With r²SCAN, we obtain for orthorhombic Ru6 Sb1 Ti5 [Immm, No. 71] a cell volume per atom of 15 A^3/atom.

Calculations on an oxygen self-interstitial in triclinic Li8 O9 Ta2 [P-1, No. 2] with r²SCAN with HSE06 band edges yield a luminescence band width at 300 K for capture of an electron by the defect with charge -1 of 0.82 eV.

Calculations on trigonal Cd1 Hg1 Se4 Zn2 [P3m1, No. 156] (shear strain of +6.75% between the [11-20] and [1-100] directions) with DD-PBE0 yield a calculated lowest direct band-gap energy E_dir of 0.810 eV.

With r²SCAN+rVV10, we obtain for elpasolite Cs₂NaHoCl₆ a cesium phonon band centre of 48 cm^-1, a sodium phonon band centre of 180 cm^-1, a holmium phonon band centre of 115 cm^-1 and a chlorine phonon band centre of 141 cm^-1.

Calculations on triclinic As6 Ba2 O11 [P-1, No. 2] with r²SCAN yield a mean net atomic charge of Ba from Bader analysis of 1.69 e, a mean net atomic charge of As from Bader analysis of 1.74 e and a mean net atomic charge of O from Bader analysis of -1.25 e.

Calculations on rhombohedral Ag1 Ca3 Te8 Y3 [R-3m, No. 166] with r²SCAN+rVV10 shifted to the HSE06 gap yield a RI (long-wavelength limit) of 2.80, a high-frequency dielectric constant of 7.85, a refractive index n (λ = 589 nm) of 3.18, a birefringence in the long-wavelength limit of 0.105, a birefringence at 589 nm of 0.147 and a direct absorption onset at α = 1 μm⁻¹ of 1.41 eV.

With r²SCAN+rVV10, we obtain for CdAu2Br8 [C2/c] a cell volume per atom of 31 A^3/atom.

With GGA-PBEsol, we obtain for rhombohedral S3 Si1 Zn1 [R-3, No. 148] a bulk elastic modulus of 45 GPa.

With r²SCAN + SOC, we obtain for wurtzite InSb (remark: The undoped crystal's own electrons and holes change the coefficient by 10 μV/K or more up to 10¹⁹ per cm³ at 300 K, up to 10¹⁹ at 600 K and up to 10¹⁹ at 900 K, and the second set's often at heavier doping and lower temperature too. Those values, of which some even have their sign reversed, hang on the gap, and on giving electrons and holes the same relaxation time. r2SCAN can close a real gap. HSE06 gives these bands a gap of 0.12 eV) a conductivity-to-relaxation-time ratio (undoped, a direction, 300 K) of 0.34 ×10¹⁸ per Ω m s, a conductivity-to-relaxation-time ratio (undoped, a direction, 600 K) of 0.92 ×10¹⁸ per Ω m s, a conductivity-to-relaxation-time ratio (undoped, a direction, 900 K) of 1.8 ×10¹⁸ per Ω m s, an intrinsic c-axis conductivity normalised by the relaxation time τ at 300 K of 0.25 ×10¹⁸ per Ω m s, an intrinsic c-axis conductivity normalised by the relaxation time τ at 600 K of 0.82 ×10¹⁸ per Ω m s and an intrinsic c-axis conductivity normalised by the relaxation time τ at 900 K of 1.5 ×10¹⁸ per Ω m s.

With r²SCAN, we obtain for tetragonal Au1 Pt1 Sr2 [P4/mmm, No. 123] a ρλ along the worst axis of 17.5 ×10⁻¹⁶ Ω m².

With DSH, we obtain for orthorhombic B4 In1 N5 [Imm2, No. 44] (P = 1.5 GPa) a calculated lowest direct band-gap energy E_dir of 4.146 eV.

Calculations on orthorhombic Br3 Cl4 Cs3 Sn2 [Immm, No. 71] with r²SCAN+rVV10 yield a hole effective mass along the b axis of 0.096 m_0 and an effective mass of holes in the a direction of 0.14 m_0.

Calculations on triclinic Al8 Si18 Sn1 Sr9 [P1, No. 1] (intermediate defect pair) with MACE-MPA-0 (machine-learned potential) yield an energy change ΔE on forming the pair from isolated defects of 0.059 eV.

With r²SCAN+rVV10 with HSE06 band edges, we obtain for Nb on Mo's site in W2MoSe2S4 [P-6m2] (in the growth that favours it most) a charge-state 0 formation energy (E_F at the VB maximum) of 0.85 eV and a charge-state -1 formation energy (E_F at the VB maximum) of 0.96 eV.

In experiments on Ru (P63/mmc), the volume is 13.57 Å³/atom (diffraction). Calculations on hexagonal close-packed Ru with PBE+D3 yield a cell volume per atom of 13 A^3/atom.

With r²SCAN, we obtain for V2H [C2/m] a V 3d contribution to N(E_F) in states per eV per V atom of 0.98 and a H 1s contribution to N(E_F) in states per eV per H atom of 0.008.

Calculations on S vacancy in HfS2 [Fd-3m] with DD-RSH-CAM (remark: further charges may be stable) yield a transition level ε(+2/+1) measured from the VBM of 1.65 eV, a transition level ε(+2/+1) measured down from the CBM of 0.02 eV, a transition level ε(+1/0) measured from the VBM of 1.67 eV and a transition level ε(+1/0) measured down from the CBM of 0.00 eV.

With LDA, we obtain for monoclinic Ag3 Au1 Ba3 In2 [Cm, No. 8] (ε_biax = -1% in the (100) plane) a calculated E_gap of 0.0 eV.

With r²SCAN+rVV10 with HSE06 band edges, we obtain for the hydrogen interstitial in tetragonal Bi1 In2 Se4 [P4/nnc, No. 126] a number of unpaired electrons (q = +1) of 0.00, a number of unpaired electrons (q = 0) of 1 and a number of unpaired electrons (q = -1) of 0.00.

Calculations on CoAl₂O₄(111) deposited on Nb₂O₅(100) with r²SCAN+rVV10 yield a work of separation W_sep of 1.62 J m-2, a shortest interfacial contact distance of 1.83 Å and an interface dipole (ID) of 0.781 eV.

With r²SCAN and r²SCAN+rVV10, we obtain for orthorhombic As1 Ca3 Sb1 [Pmmn, No. 59] (remark: has imaginary modes) a high-frequency dielectric constant of 8.39, a refractive index of 2.90, a linear birefringence of 0.090, a normal-incidence reflectance below the band gap of 0.237, an electronic polarisability of 25.1 Å³ per formula unit and a largest ω_LO among the polar modes of 262 cm^-1.

Calculations on rhombohedral F1 N1 Th1 [R-3m, No. 166] with r²SCAN yield a square root of the per-axis mean-square displacement (MSD) of Th at 0 K of 0.026 Å, a square root of the per-axis mean-square displacement (MSD) of N at 0 K of 0.054 Å and a square root of the per-axis mean-square displacement (MSD) of F at 0 K of 0.062 Å.

With r²SCAN + SOC, we obtain for holes in hexagonal Cd1 S1 [P6₃mc, No. 186] a (S²σ/τ)_max at T = 300 K of 10 ×10¹⁰ W/(m K² s), a (S²σ/τ)_max at T = 600 K of 26 ×10¹⁰ W/(m K² s) and a (S²σ/τ)_max at T = 900 K of 46 ×10¹⁰ W/(m K² s).

With r²SCAN, we obtain for tetragonal Al1 B2 Ni5 Sc2 [P4/mbm, No. 127] a wavelength of the reflectance dip of 490 nm and a reflectance R(λ_dip) of 38 %.